Simulation summary

At the DFT-r2SCAN level, tetragonal Al2GaP2As in I-4m2 (+4.5% biaxial strain in the (001) plane, other dimensions held) shows a mean distance to the nearest neighbour of 2.457 Å, a shortest distance from P to its first shell of neighbours of 2.446 Å and a longest distance from P to its first shell of neighbours of 2.456 Å.

At the DFT-HSE06 level, Mg2PtTi2O8 in C2/m shows a magnetic moment of 0.00 μB/atom.

According to DFT-r2SCAN, monoclinic PbLi2GeSe4 in Cm has a volume of 24.4 Å³/atom.

According to DFT-r2SCAN, triclinic CdBaAs2O7 in P-1 has a bulk modulus of 65 GPa.

At the r2SCAN+rVV10 level, a-(TiO2)0.71(Ta2O5)0.29 (remark: a learned potential made the glass) shows a density of 5.89 g/cm³.

According to DFT-HSE06, zircon-type NbBO4 has a formation energy of -2.67 eV/atom.

At the r2SCAN with spin–orbit coupling level, free holes in tetragonal SrSbSe2F in P4/nmm (remark: The undoped crystal's own electrons and holes change the coefficient by 10 μV/K or more up to 10¹⁹ per cm³ at 300 K, up to 10¹⁹ at 600 K and up to 10²⁰ at 900 K, and the second set's often at heavier doping and lower temperature too. Those values, of which some even have their sign reversed, hang on the gap, and on giving electrons and holes the same relaxation time. r2SCAN usually makes a gap too narrow. HSE06 gives these bands a gap of 0.06 eV) shows a Seebeck coefficient at 900 K (doping 1e+18 per cm³) of -32 μV/K, a Seebeck coefficient at 900 K (doping 1e+19 per cm³) of -15 μV/K, a Seebeck coefficient at 900 K (doping 1e+20 per cm³) of 79 μV/K and a Seebeck coefficient at 900 K (doping 1e+21 per cm³) of 89 μV/K.

At the PET-OMAD-S (machine-learned potential) level, matlockite-type BaFBr shows a volume of 24.6 Å³/atom. Experiment gives it a volume of 25.20 Å³/atom (diffraction).

At the DFT-r2SCAN level, PtCu15Au4 in P4/mmm shows a states at the Fermi level per eV per atom of its element (Pt 5d) of 0.20, a states at the Fermi level per eV per atom of its element (Cu 3d) of 0.077 and a states at the Fermi level per eV per atom of its element (Au 5d) of 0.060.

At the DFT-r2SCAN level, orthorhombic Zn3RhSc4 in Pmmm shows an interband ε2 (3 eV) of 11 and an interband ε2 (5 eV) of 9.2.

At the r2SCAN+U and HSE06 level, monoclinic Fe3MnTe4 in Cm shows a largest shear thickness coupling k2 of 0.6 %, a largest clamped film e31f of 0.11 C/m² and a largest harvesting figure of 0.16 GPa.

According to DFT-r2SCAN, tetragonal Ga2RhRuY in I-4m2 has a formation energy of -0.69 eV/atom.

According to r2SCAN+rVV10, tetragonal Mg2GeSe4 in I-42m has a mean phonon frequency (Mg) of 246 cm-1, a mean phonon frequency (Ge) of 206 cm-1 and a mean phonon frequency (Se) of 138 cm-1.

At the r2SCAN+U+rVV10 level, orthorhombic VTl2BrCl5 in Imm2 shows an electron effective mass of 2.90 m_e.

According to DFT-r2SCAN, C15 HfCo2 in Fd-3m has an electrons per atom (filled shells, Hf 5d) of 3.2, a band centre from the Fermi level (filled shells, Hf 5d) of -2.81 eV, an electrons per atom (filled shells, Co 3d) of 7.8 and a band centre from the Fermi level (filled shells, Co 3d) of -2.53 eV.

According to DFT-HSE06, an In-site vacancy (V_In) in monoclinic Ga2InTe3 in C2/m (remark: further charges may be stable) has a transition level above valence band (+1/0) of 0.10 eV, a transition level below conduction band (+1/0) of 1.52 eV, a transition level above valence band (0/-1) of 0.19 eV, a transition level below conduction band (0/-1) of 1.42 eV, a transition level above valence band (-1/-3) of 1.49 eV and a transition level below conduction band (-1/-3) of 0.12 eV.

According to r2SCAN+rVV10, a hexagonal Hf(0001)/rhombohedral Al2O3(0001) stack (remark: this method failed a lab check: work of separation) has a work of separation of 1.73 J/m².

At the Boltzmann equation in r2SCAN, with Y's mass set to 22 level, pyrochlore Y2Ge2O7 (temperature: 300, mass of: Y, mass: 22.0) shows a share of the lattice thermal conductivity that is tunnelling between modes at 300 K by the Boltzmann equation in r2SCAN, with one element's mass changed of 8.10 %, a share of the heat-carrying phonons' scattering that is by four-phonon collisions at 300 K by the Boltzmann equation in r2SCAN, with one element's mass changed of 3.3 %, a free path beyond which half of the heat is carried at 300 K by the Boltzmann equation in r2SCAN, with one element's mass changed of 38.2 nm, a lattice thermal conductivity along a at 300 K by the Boltzmann equation in r2SCAN, with one element's mass changed of 8.50 W/(m K), a lattice thermal conductivity along b at 300 K by the Boltzmann equation in r2SCAN, with one element's mass changed of 8.50 W/(m K) and a lattice thermal conductivity along c at 300 K by the Boltzmann equation in r2SCAN, with one element's mass changed of 8.50 W/(m K).

At the DFT-r2SCAN level, tetragonal Fe3Ta2Zr in P4/mmm shows a log moment slope with log volume of 2.10 and a hydrostatic bulk modulus of 180 GPa.

According to DFT-r2SCAN, orthorhombic NbGaO4 in Pnc2 has a largest shear thickness coupling k2 of 14.7 %, a largest clamped film e31f of 2.02 C/m² and a largest harvesting figure of 17.1 GPa.

At the DFT-r2SCAN level, tetragonal Pt2MnHf in P4/mmm shows a formation energy of -0.92 eV/atom.

According to r2SCAN+U, tetragonal CoSrNa2O4 in I-4 has a mean spins with what they induce (Co) of 3 μB.

At the r2SCAN+U level, orthorhombic PuRb2Cl5 in Pnma shows a mean Bader charge (Rb) of 0.87 e, a mean Bader charge (Pu) of 2.08 e and a mean Bader charge (Cl) of -0.76 e.

According to DFT-r2SCAN, tetragonal Ga4AgPt3La2 in P-4m2 has a bulk modulus of 118 GPa.